Within HSE06, N at the O position in amorphous titanium-oxygen (33.3 at.% Ti and 66.7 at.% O) (remark: this method missed its lab check; a learned potential made the glass) is found to have a site-to-site standard deviation of the vertical transition level (0 → +1) relative to the valence band maximum of 0.26 eV, a site-to-site standard deviation of the vertical transition level (0 → -1) relative to the valence band maximum of 0.19 eV and a site-to-site standard deviation of the vertical transition level (-1 → 0) relative to the valence band maximum of 0.12 eV.

Within r²SCAN+U, CoTiTeO6 [P-31c, #163] is found to have a bulk modulus of 145 GPa.

N at the O position in CaFe2O4-type strontium yttrate (site 4c at 0.29 0.25 0.82, in the growth that favours it most) was studied in r²SCAN with HSE06 band edges (remark: further charges may be stable), where its charge-state +3 formation energy (E_F at the VB maximum) equals -1.53 eV, its charge-state +2 formation energy (E_F at the VB maximum) equals -0.47 eV, its charge-state 0 formation energy (E_F at the VB maximum) equals 1.92 eV and its charge-state -1 formation energy (E_F at the VB maximum) equals 4.07 eV.

Within r2SCAN, Rh3CuAl2 intermetallic [P4/mmm, #123] is found to have a total magnetic moment per atom of 0.00 μB per atom.

Heusler NbCo2Al was studied in r2SCAN, where its electronic DOS in a window of about ±0.2 eV centered on the Fermi energy equals 0.212 states/eV per atom, its average Fermi velocity equals 4.637 10⁵ m/s, its DOS spin polarization near E_F equals 99.98 % and its largest local spin magnetic moment μ_spin equals 1.189 μ_B. When NbCo2Al (Fm-3m) is measured, the ordered moment is 0.67 μB (for Co).

MgNiIrIn [F-43m] was studied in r2SCAN, where its interband ε_2 at 0.5 eV equals 133, its interband ε_2 at 0.75 eV equals 42, its interband ε_2 at 1 eV equals 36, its interband ε_2 at 1.25 eV equals 23, its interband ε_2 at 1.5 eV equals 20 and its interband ε_2 at 2 eV equals 16.

gamma-diindium triselenide was studied in derived from G₀W₀@HSE06, where its ΔE_g (G₀W₀ − HSE06) equals 0.47 eV.

Within HSE06, Rh2CuAl2 intermetallic [P3m1, #156] is found to have an electronic DOS in a window of about ±0.2 eV centered on the Fermi energy of 0.243 states/eV per atom.

Within r2SCAN, BaCaSn [Pnma] is found to have a total magnetic moment per atom of 0.00 μB per atom.

rhombohedral Al2O3(0001) on a trigonal MgI2(0001) substrate was studied in r²SCAN+rVV10, where its work of interfacial separation equals 0.316 J m-2, its smallest cross-interface atomic separation equals 2.91 angstrom and its potential step due to the interface dipole equals 0.364 eV.

rhombohedral AlF3(01-12) covered by tetragonal SrWO4(101) was studied in r²SCAN+rVV10 with HSE06 band edges, where its valence band discontinuity ΔE_v (positive if higher in SrWO4) equals 3.14 eV and its conduction band discontinuity ΔE_c (positive if higher in SrWO4) equals -1.66 eV.

the lithium copper nickel fluoride Li2CuNiF6 [P21/c, #14] was studied in r²SCAN+U, where its absolute value of the nuclear quadrupole coupling constant of copper equals 122 MHz, its frequency of the uppermost Cu NQR line equals 62.1 MHz, its V_zz at the Ni nucleus equals -1.87 ×10²¹ V/m², its quadrupole asymmetry parameter for nickel equals 0.05, its absolute value of the nuclear quadrupole coupling constant of nickel equals 7.31 MHz and its frequency of the uppermost Ni NQR line equals 3.66 MHz.